Calculated properties

1. AlB2-type YB2 [P6/mmm], +1.5% biaxial strain in the (10-10) plane, other dimensions held: DFT (r2SCAN) wavenumber of the lowest-lying optical phonon at the Brillouin zone centre (negative if imaginary) 333.9 1/cm, λ 0.434, electronic mean free path at T = 300 K 8.921 nm
2. cubic CdF2: DFT-PBEsol wavenumber of the lowest-lying optical phonon at the Brillouin zone centre (negative if imaginary) 218.2 1/cm, Tr(κL)/3 at 300 K 3.901 W/(m·K), orientation-averaged phonon thermal conductivity at 300 K for isotopically pure material 3.911 W/(m·K) [experiment: thermal conductivity = 4.4 W/(m K) (300 K, steady-state longitudinal heat flow)]